Calculated properties

Crystal & Space group & Case & experiment & Functional & Remark & Result \\
\hline
PtGaTaO6 & P42nm & - & - & r2SCAN & - & largest Pockels coefficient 1.75 pm/V; largest n3r 30.1 pm/V; largest n3r over the permittivity along the field 1.58 pm/V \\
V$_2$Mo$_2$Ge$_3$Si$_5$ & #38 & Ti substituting for vanadium (Ti$_\text{V}$) (next to 3 Ge and 7 Si), 1 in 6 & - & MS-PBEl & doubtful: it includes the strain energy of another functional's geometry & substitution energy -0.1 eV \\
Ca$_4$TiSiO$_8$ & #65 & - & - & HSE06+BSE & - & binding energy of the lowest direct exciton 0.646 eV; refractive index at 589 nm with excitons 2.142 \\
ScHfS$_3$ & #188 & - & - & r2SCAN & - & mean Bader basin volume (Sc) 10.3 Å³; mean Bader basin volume (Hf) 12.7 Å³; mean Bader basin volume (S) 28.1 Å³ \\
ZrRuIrSi$_2$ & #119 & - & - & r2SCAN & - & volume 15 Å³/atom \\
HfTiC$_2$ & #166 & - & - & the RPA on the volume (on r2SCAN's orbitals) & - & volume by the RPA 11.29 Å³ per atom \\
T2-MgAl$_2$C$_2$ & - & Li substituting for Mg (LiMg), in the growth that favours it most & - & r2SCAN with HSE06 band edges & - & formation energy with Fermi level at valence band top (charge 0) 1.51 eV; formation energy with Fermi level at valence band top (charge -1) 1.54 eV \\
Ima2 Ca2Al2O5(010) on R-3c Al2O3(01-12) & - & - & - & r2SCAN+rVV10 & - & work of separation 1.97 J/m²; shortest distance across 1.77 Å; interface dipole -0.789 eV \\
tetragonal platinous oxide (001) surface & - & - & - & r2SCAN & - & surface energy 1.1 J/m2 \\
Cs$_2$CrSe$_2$S & #15 & - & - & r2SCAN+rVV10 & - & mean electron mass 2.50 m_e \\
Ge6SSe3Te2 & P3m1 & +3% biaxial strain in the (0001) plane & - & HSE06 & - & calculated band gap 0.9 eV \\
Zr5TiIn6 & Immm & - & - & r2SCAN & - & net moment 0.0 μB/atom \\
Hf$_4$C$_3$N & #221 & - & - & r2SCAN & - & unscreened plasma energy of free electrons 5.03 eV; interband onset 0.36 eV; sunlight absorbed by an opaque piece 53 %; daylight through a 10 nm film 45 %; mean interband ε2 from 800 to 2500 nm 13 \\
Sr$_2$Zn$_{15}$Ga$_2$ & #166 & - & - & r2SCAN & - & electrons per atom (filled shells, Zn 3d) 10; band centre from the Fermi level (filled shells, Zn 3d) -7.74 eV; electrons per atom (filled shells, Ga 4s) 1.5; band centre from the Fermi level (filled shells, Ga 4s) -6.45 eV; electrons per atom (filled shells, Ga 4p) 3.3; band centre from the Fermi level (filled shells, Ga 4p) -3.63 eV \\
Cu$_2$CdSnSe$_2$S$_2$ & #5 & N substituting for S (NS) & - & r2SCAN with HSE06 band edges & - & transition level above valence band (0/-1) 0.10 eV; transition level below conduction band (0/-1) 0.76 eV \\
calcium metatantalate (CaTa$_2$O$_6$) & #12 & valence-band holes & - & r2SCAN + spin-orbit coupling & - & Seebeck coefficient at 900 K (doping 1e+18 per cm³) 840 μV/K; Seebeck coefficient at 900 K (doping 1e+19 per cm³) 641 μV/K; Seebeck coefficient at 900 K (doping 1e+20 per cm³) 444 μV/K; Seebeck coefficient at 900 K (doping 1e+21 per cm³) 252 μV/K \\
Ag$_5$In & #189 & - & - & r2SCAN & metallic, and in good metals electrons carry most of the heat & electronic thermal conductivity by Wiedemann Franz at 300 K 160 W/(m K); bulk over shear modulus 3.65; longitudinal sound speed 3.63 km/s; transverse sound speed 1.63 km/s; mean sound speed 1.83 km/s; Debye temperature 209 K; minimum lattice thermal conductivity 0.56 W/(m K) \\
Na$_2$BaSi$_2$O$_6$ & #4 & - & - & r2SCAN shifted to the HSE06 gap & - & refractive index at long wavelengths 1.60; electronic permittivity 2.57; refractive index at 589 nm 1.62; birefringence at long wavelengths 0.021; birefringence at 589 nm 0.022; Abbe number 63 \\
YAgAu$_2$ & #139 & - & - & PBEsol & - & lowest optical phonon at the zone centre (negative if imaginary) 71.79 cm⁻¹ \\
magnesium thioindate (MgIn$_2$S$_4$) & #2 & - & - & r2SCAN+rVV10 shifted to the HSE06 gap & - & refractive index at long wavelengths 2.31; electronic permittivity 5.34; refractive index at 589 nm 2.44; birefringence at long wavelengths 0.053; birefringence at 589 nm 0.074; Abbe number 13 \\
spinel manganous ferrite & - & - & MnFe2O4 (Fd-3m): band gap = 1.5 eV (nanostructure, 6 nm, diffuse reflectance) & G0W0@HSE06 & - & least direct gap within one spin by G0W0 from HSE06 2.36 eV; splitting of the conduction edge between the spins by G0W0 from HSE06 2.07 eV; band gap by G0W0 from HSE06 2.36 eV; splitting of the valence edge between the spins by G0W0 from HSE06 1.06 eV \\
C$_5$H$_8$BrIN$_2$OS & #2 & - & - & r2SCAN+rVV10 & - & elastic constant (C11) 20.5 GPa; elastic constant (C12) 9.1 GPa; elastic constant (C13) 6.6 GPa; elastic constant (C22) 29.9 GPa; elastic constant (C23) 15.6 GPa; elastic constant (C33) 18.3 GPa \\
TiHfCN & P4mm & O substituting for C (site 1 of 3), 1 in 12 & - & HSE06 & - & substitution energy -3.3 eV \\
GdMoC$_2$ & #62 & - & - & r2SCAN & - & states at the Fermi level per eV per atom of its element (Gd 5d) 0.27; states at the Fermi level per eV per atom of its element (Gd 4f) 0.042; states at the Fermi level per eV per atom of its element (Mo 4d) 0.55; states at the Fermi level per eV per atom of its element (C 2p) 0.18 \\